1. Na4SnO4 (#2): r2SCAN volume per atom 15 A^3/atom; vs experimental value: volume = 15.05 Å³/atom (293 K, diffraction)
2. LiI (#194): vdW-DF-C09 volume per atom 26 A^3/atom; vs experimental value: LiI (Fm-3m): volume = 27.00 Å³/atom (diffraction)
3. ordered Sn0.9Si0.1 (#160), (0001)-plane biaxial strain: +3%: PET-MAD-S 1.6 (machine-learned potential) volume per atom 35 A^3/atom
4. Ca12Ni6In (#204): r2SCAN volume per atom 27 A^3/atom
5. MgMn2Au3 (P4/mmm): r²SCAN+rVV10 (remark: not the ground state) volume per atom 17 A^3/atom
6. Ca4AgZn (#123): LDA volume per atom 28 A^3/atom
7. Cs3MnS3 (Cmce): r²SCAN+rVV10 volume per atom 33 A^3/atom
8. Pt2NiCuAl6 (#156): r2SCAN volume per atom 15 A^3/atom
9. FeV(PO4)2F2 (P-1): r²SCAN+U volume per atom 12 A^3/atom
10. HgInTeI (#156), (0001)-plane biaxial strain: +1.6%: rVV10 volume per atom 38 A^3/atom
11. SnP2S6 (#146): BLYP (remark: it relaxed far from the starting structure) volume per atom 46 A^3/atom
12. P9Se4S2 (#2): r2SCAN volume per atom 22 A^3/atom
13. Mg2Al (#62): EAM (force field) (remark: doubtful: it relaxed to a cell whose proportions differ from the given one's by over 8%) volume per atom 21 A^3/atom
14. YPdIn3 (#62): r2SCAN volume per atom 23 A^3/atom
15. CdIn2GeAs4 (#121): r²SCAN+rVV10 volume per atom 27 A^3/atom
16. AlHCl4 (C2/c): r²SCAN+rVV10 volume per atom 23 A^3/atom
17. Sc2S3 (#167), (11-20)-plane biaxial strain: +1.6%: LDA volume per atom 20 A^3/atom
18. stannite Cu2ZnSiTe4 (#121), uniaxially strained by -0.75% along [110]: PBEsol volume per atom 26 A^3/atom
19. Mg3CoNi2 (Fd-3m): r2SCAN volume per atom 15 A^3/atom
20. CrOsO4 (#18): r2SCAN volume per atom 10 A^3/atom
21. SrAu4Ge3 (#123): r2SCAN volume per atom 21 A^3/atom
22. Fr2Tl3Sb (#15): r2SCAN volume per atom 45 A^3/atom
23. CaSnN2 (I-42d): PET-OMat-S (machine-learned potential) (remark: doubtful: it relaxed to a cell whose proportions differ from the given one's by over 8%) volume per atom 17 A^3/atom
24. Ag4SnBi (#216): PBEsol volume per atom 20 A^3/atom
25. Sr4NiGa3 (#25): r2SCAN volume per atom 30 A^3/atom
26. HfTiMo2Si4 (#25), pressurized to 6 GPa: r2SCAN volume per atom 15 A^3/atom
27. Sr3Ni4Ge4 (#71): r2SCAN volume per atom 20 A^3/atom
28. Cs2K2Zn4Sb3P (#8), uniaxially strained by +1.6% along [001]: PBEsol volume per atom 31 A^3/atom
29. Ba2V2Te2O11 (#11): HSE06 volume per atom 17 A^3/atom; vs experimental value: volume = 16.18 Å³/atom (293 K, diffraction)
30. LiMgTiF6 (P312): r2SCAN volume per atom 11 A^3/atom
31. Al2Te3 (#9): LDA volume per atom 31 A^3/atom
32. Mg2SnPBr3 (#164): r²SCAN+rVV10 volume per atom 25 A^3/atom